DFT results

According to r2SCAN+rVV10 with HSE06 band edges, a Mg dopant on an In site (Mg$_\text{In}$) in In$_2$Zn$_3$Se$_6$ [R3, rhombohedral] (on the 3a site, fractional coordinates 0, 0, 0.16) (remark: further charges may be stable) has a ZPL position for electron capture by a center of charge 0 of 1.47 eV, a Franck–Condon shift for electron capture at charge 0 of 0.45 eV, a mean energy of the phonons coupled to electron capture by a center of charge 0 of 17 meV, a lower bound on the Huang–Rhys factor S for electron capture in charge state 0 of 26.3, a classical NMP barrier (e⁻ capture, initial charge state 0) of 0.59 eV and an E$_{em}$ (radiative e⁻ capture, initial charge 0) of 1.03 eV.
At the r2SCAN meta-GGA level, CuPd$_2$Ti [Pmmn, orthorhombic] shows an absorptive part ε$_2$ of the interband dielectric function averaged from 800 to 2500 nm of 26.
At the DFT (PBEsol) level, CuV [P4/mmm, tetragonal] shows a volume of 12 Å^3/atom.
According to r2SCAN+U, VK$_2$RbF$_5$ [Immm, orthorhombic] has an average electron effective mass of 0.59 m_0.
According to HSE06 hybrid DFT, PtSrGe$_3$ [I4mm, tetragonal] (uniaxially strained by +3.6% along [001], zero transverse strain) has a density of states within about 0.2 eV of the Fermi energy of 0.274 states/eV per atom, an energy difference ΔE with respect to the unstrained lattice of 11.26 meV atom⁻¹ and an applied uniaxial stress (σ > 0 for tension) of 4.637 GPa.
At the r2SCAN+rVV10 level, Ba4SiP4 [P-43n] shows a per-atom electron population of the occupied Ba(5p) states of 6.0, a mean energy of the filled barium 5p states measured from the valence band edge of -12.98 eV, a per-atom electron population of the occupied Si(3p) states of 2.6, a per-atom electron population of the occupied P(3p) states of 4.6 and a mean energy of the filled phosphorus 3p states measured from the valence band edge of -1.36 eV.
At the r2SCAN meta-GGA level, Ba3In9Bi2 [Immm] shows a rigidity modulus of 15.8 GPa, an E of 41.6 GPa, a Poisson's ratio of 0.32, a mass density of 7.00 g cm⁻³, a bulk modulus B of 37.7 GPa and a universal anisotropic index of 0.41.
At the r2SCAN meta-GGA level, Pd$_4$FeTi [Cmmm, orthorhombic] shows a volume scaling exponent of the magnetic moment of 0.39 and a bulk modulus B of 172 GPa.
At the r2SCAN shifted to the HSE06 gap level, Ti$_2$Cu$_2$Nd$_2$Ba$_2$O$_{11}$ [P4/mmm, tetragonal] (remark: 4f levels left out) shows an optical absorption edge at 1 μm⁻¹ (direct transitions only) of 3.35 eV, a calculated absorption edge offset above E$_g$ of 0.65 eV, an optical absorption edge at 10 μm⁻¹ (direct transitions only) of 3.41 eV, a direct-transition absorption coefficient α(589 nm) of 0.00 per μm and an ideal solar conversion efficiency of a 0.5 micron thick PV cell without phonon-assisted absorption of 1.5 %.
At the r2SCAN meta-GGA level, Pt$_3$Pd$_{12}$Mn [P4/mmm, tetragonal] shows a saturation magnetization of 0.44 T and a spin polarisation at the Fermi level of -37 %.
According to r2SCAN+rVV10, CuN$_2$H$_6$Br [C2/c, monoclinic] has an average phonon frequency of the Cu atoms of 138 cm^-1, an average phonon frequency of the N atoms of 584 cm^-1, an average phonon frequency of the H atoms of 1704 cm^-1 and an average phonon frequency of the Br atoms of 72 cm^-1.
At the r2SCAN meta-GGA level, IrFeSrP$_2$ [I$\bar{4}$m2, tetragonal] shows an EFG tensor eigenvalue V$_{zz}$ for Sr of -2.64 ×10²¹ V/m², an electric field gradient asymmetry η at the strontium nucleus of 0.13, a modulus of the strontium nuclear quadrupole coupling e²Qq/h of 19.5 MHz, a highest ν$_{NQR}$(Sr) of 3.25 MHz, an EFG tensor eigenvalue V$_{zz}$ for Fe of 3.05 ×10²¹ V/m² and an electric field gradient asymmetry η at the iron nucleus of 0.57.
According to r2SCAN meta-GGA, Ga$_2$Co$_3$Er [P6/mmm, hexagonal] has a largest local spin moment inside an atomic sphere, neglecting 4f moments of 1.85 Bohr magnetons.
At the r2SCAN meta-GGA level, Sc3PdSe [Cmcm] shows a product of resistivity and electron mean free path along the least favourable axis of 43.2 ×10⁻¹⁶ Ω m².
At the r2SCAN+rVV10 level, Hf$_{32.5}$Lu$_{4.9}$O$_{43.2}$N$_{19.4}$ glass (remark: a learned potential made the glass) shows a ρ of 9.838 g cm⁻³, an E of 156.166 GPa, a mean coordination of the cations of 5.995, an average bond length d$_{avg}$ of 2.140 angstrom and an energy of formation ΔE$_f$ of -3.081 eV atom⁻¹.
At the r2SCAN meta-GGA level, Sc2Al [P63/mmc] shows a real part of the dielectric function at 633 nm of -2.0 and an ε″(633 nm) of 14.
According to PET-MAD-S 1.6 (machine-learned potential), PbPd$_2$ [P6$_3$/mmc, hexagonal] has a modulus of rigidity (Hill average) of 18.69 GPa, an E$_{VRH}$ of 53.11 GPa, an elastic stiffness coefficient c$_{11}$ of 153.3 GPa, an elastic stiffness coefficient c$_{12}$ of 127.4 GPa, an elastic stiffness coefficient c$_{13}$ of 70.13 GPa and an elastic stiffness coefficient c$_{33}$ of 172.6 GPa.
According to r2SCAN meta-GGA, Zn$_2$RuY [Pnma, orthorhombic] has a width of the hyperbolic region of 0.00 eV and an absorptive part ε$_2$ of the interband dielectric function averaged from 800 to 2500 nm of 41.
At the r2SCAN+U level, huntite-type terbium ferroborate (remark: 4f levels left out) shows an E above hull of 19 meV atom⁻¹, a mass density of 4.66 g cm⁻³ and a net magnetisation without the 4f contribution of 0.00 μB per formula unit.
According to DFT-LDA, HfAu$_2$K$_2$Te$_4$ [C222, orthorhombic] (remark: doubtful: it includes the strain energy of another functional's geometry) has a ΔH$_f$ of -0.6 eV atom⁻¹.
At the PET-OMat-S (machine-learned potential) level, MgMnRu4Ga2 [P4/mmm] (remark: without LO-TO splitting) shows an ω$_{max}$(Γ) of 335 cm^-1.
According to r2SCAN meta-GGA, HfAg$_2$RbF$_8$ [C2/m, monoclinic] has a magnetic moment at the Ag site of 0.30 Bohr magnetons.
At the r2SCAN meta-GGA level, TaRhNi4 [F-43m] (+1.5% biaxial strain in the (001) plane) shows a lowest optical phonon frequency at Γ (imaginary shown as negative) of 108.5 cm^-1.
According to r2SCAN meta-GGA, Au$_5$CuAs$_2$ [I4/mmm, tetragonal] has a ΔH$_f$ of 0.4 eV atom⁻¹.
According to r2SCAN meta-GGA, FeY$_2$Si [Amm2, orthorhombic] has a product of resistivity and electron mean free path along the least favourable axis of 203 ×10⁻¹⁶ Ω m² and a current spin polarization of 73 %.
At the HSE06 hybrid DFT level, Zn$_3$SrBa$_2$F$_{12}$ [R$\bar{3}$m, rhombohedral] shows a calculated bandgap energy of 7.0 eV.
At the r2SCAN meta-GGA level, AlZn$_3$Zr$_2$ [Fmmm, orthorhombic] shows a product of resistivity and electron mean free path along the least favourable axis of 21.2 ×10⁻¹⁶ Ω m².
At the DFT-LDA level, GaGdO$_3$ [Pm$\bar{3}$m, cubic] (in the LaGaO$_3$ lattice) shows a magnetization M of 1.4 μ_B/atom.
At the HSE06 hybrid DFT level, NH$_4$CdCl$_3$ [Pnma, orthorhombic] shows an ε$_{inf}$ of 2.97, an optical refractive index of 1.72, an optical birefringence of 0.036, a reflectance R (hν < E$_g$) of 0.071 and a high-frequency polarizability α$_∞$ of 12.4 Å³ per formula unit. When it is measured, the refractive index is 1.748 (powder, at 589 nm, greatest principal value, grain immersion in white light).
At the r2SCAN+rVV10 level, MgIn2S4 [Imma] shows a volume of 22 Å^3/atom. Experimentally, MgIn2S4 (Fd-3m) has a volume of 21.80 Å³/atom (diffraction).
According to r2SCAN+rVV10, C$_{16}$H$_{16}$N$_2$OS [P$\bar{1}$, triclinic] has a H–N nearest-neighbor distance of 1.02 angstrom, a C–H nearest-neighbor distance of 1.08 angstrom, a C–O nearest-neighbor distance of 1.23 angstrom, a C–N nearest-neighbor distance of 1.34 angstrom, a shortest C–C bond length of 1.39 angstrom and a C–S nearest-neighbor distance of 1.67 angstrom.
According to r2SCAN+rVV10 shifted to the HSE06 gap, YBaS$_2$F [P4/mmm, tetragonal] has a long-wavelength refractive index of 2.12, an ε$_{inf}$ of 4.50, a refractive index n (λ = 589 nm) of 2.21, an optical birefringence (λ → ∞) of 0.196, a birefringence at 589 nm of 0.245 and an Abbe no. of 16.